First-principles data

TlCuFe₂S₄ (#8) by r²SCAN => total magnetic moment per atom 0.00 μ_B/atom
vacancy-ordered double perovskite rubidium hexachlorostannate by HSE06@PBE => calculated bandgap 3.87 eV; vs experimental value: optical gap = 4.42 eV (powder, diffuse reflectance)
MgMn₂P₂ (#115) by r2SCAN+rVV10 => ΔEf -0.62 eV atom⁻¹
LaAgO₂ (#58) by r2SCANh => calculated minimum direct band gap 3.30 eV, D_calc 7.04 g/cm3, energy above the convex hull of competing phases 128 meV atom⁻¹
PbSb2O6-type calcium metaantimonate (#162), temperature: 300, carriers: electrons, doping: 19 by r²SCAN => CBM deformation potential E_def 5.9 eV, electronic dielectric constant supplied to AMSET 3.4, static dielectric constant used in AMSET 8.9, effective polar-optical-phonon (POP) energy 59 meV, longitudinal modulus CL as entered in AMSET 186 GPa
LiCaBi (P63/mmc) by r²SCAN => D_calc 5.42 g/cm3, energy above the convex hull of competing phases 28 meV atom⁻¹, cohesion energy 2.92 eV atom⁻¹
TiAgIr2 (P4/mmm) by PBE => electronic DOS in a window of about ±0.2 eV centered on the Fermi energy 0.805 states/eV per atom, ⟨vF⟩ 3.008 10⁵ m/s
Eu₂BeH₆ (#5) by r²SCAN => D_calc 4.71 g/cm3, cohesion energy 2.95 eV atom⁻¹, N(EF) 0.17 per eV per atom
MnGa₃As₄ (#121) by PBE => V/N 23.6 Å3/atom
CdMn₃O₄ (#166), start: r²SCAN by spin-polarised G0W0@r2SCAN (with PBEsol+U's spin-orbit coupling added) => r2SCAN+G0W0 band gap with SOC 1.49 eV, energy separation between spin-up and spin-down conduction band minima from single-shot GW on r2SCAN with SOC 0.00 eV, position of the lowest empty d state relative to the CBM from r²SCAN-based G₀W₀ with spin-orbit coupling 3.05 eV
GdRh₃B₂ (#191) by r²SCAN => G 68.5 GPa, Young's modulus E 186 GPa
SrGaGe (#187) by r²SCAN => ΔEf -0.62 eV atom⁻¹
indium, (111) thin film, ca. 8 Å thick, outermost indium exchanged for gold by r²SCAN (remark: doubtful) => electronic DOS in a window of about ±0.2 eV centered on the Fermi energy 0.407 states/eV per atom
Ca₃Fe₂O₅ (#5) by r2SCAN+U => D_calc 4.20 g/cm3, energy above the convex hull of competing phases 49 meV atom⁻¹
TaWMoAs₃ (#156) by SevenNet-0 (machine-learned potential) => V/N 16.8 Å3/atom
BaTh2Sb4Te2 (I4/mmm) by r2SCAN+rVV10 => D_calc 7.67 g/cm3, energy above the convex hull of competing phases 80 meV atom⁻¹, cohesion energy 4.57 eV atom⁻¹, N(EF) 0.29 per eV per atom
RbWSbO₆ (#46) by HSE06 => calculated bandgap 4.41 eV
LaPS4 (I41/acd) by r2SCAN+rVV10 (remark: without LO-TO splitting) => top zone-centre optical mode 589 cm⁻¹
Li4Ba3Si2N6 (C2/m) by r²SCAN => maximum eigenvalue of the hole effective-mass tensor 5.08 mₑ, energy separation between the highest and second-highest valence bands at the VBM k-point 0.60 eV, closest approach in energy of the next band to the lowest conduction band in the vicinity of the CBM 0.71 eV, minimum splitting between the top two valence bands near the VBM 0.01 eV, energy separation between the CBM and the opposite-spin conduction band edge 0.00 eV, magnitude of the exchange splitting of the valence band edge 0.00 eV
H₃CO–Si–Si(O)–H surface dimer under +1% strain by Quantum ESPRESSO (PBE, equivalent core) => ΔEB(Si 2p) of the left atom 0.66 eV
NbAgCuAl (#99) by SevenNet-0 (machine-learned potential) (remark: doubtful: it relaxed to a cell whose proportions differ from the given one's by over 8%) => frequency of the lowest Γ-point optical mode (negative values denote imaginary frequencies) 133.8 cm⁻¹
Hf₂Zr₃N₅ (#166) by PET-OMAD-S (machine-learned potential) => V/N 11.6 Å3/atom
MnCoSn4 (P4/nbm) by r²SCAN => ΔEf 0.05 eV atom⁻¹
BaPd3Pt2 (P6/mmm) by PBEsol => calculated bandgap 0.00 eV